Calculated properties

When InRhSc in Cmcm is calculated with DFT-r2SCAN, the volume is 19 Å^3/atom. When BiAu$_4$In$_4$Sb$_3$ in P$\bar{4}$3m is calculated with DFT (LDA), the volume is 25 Å^3/atom. We ran MS-PBEl on TiZrHf$_2$O$_8$ in Cmm2 and found that its volume is 12 Å^3/atom. When Ti$_2$GeO$_2$ in Pnma is calculated with DFT-r2SCAN, the volume is 12 Å^3/atom. We ran DFT-r2SCAN on Sc12C5S7 in C2/m and found that its volume is 16 Å^3/atom. When Al$_6$Ca$_4$LiGe$_6$ in Im$\bar{3}$m is calculated with DFT-r2SCAN, the volume is 20 Å^3/atom. When HfV2N3 in P21/m is calculated with HSEsol, the volume is 10 Å^3/atom. We ran r²SCAN+rVV10 on CeSr$_2$I$_6$ in C2/m and found that its volume is 44 Å^3/atom. When VSnTlBr$_6$ in P312 is calculated with r²SCAN+U+rVV10, the volume is 33 Å^3/atom. When Sc$_2$Co in I4/mcm is calculated with DFT-PBEsol, the volume is 18 Å^3/atom. Measurements on it find a volume of 19.04 Å³/atom (diffraction). When GaAlBAs3 in P3m1 (+1.5% biaxial strain in the (0001) plane) is calculated with DFT-PBEsol, the volume is 20 Å^3/atom. We ran DFT-r2SCAN on Al$_{10}$Cu$_2$La in Fmmm and found that its volume is 17 Å^3/atom.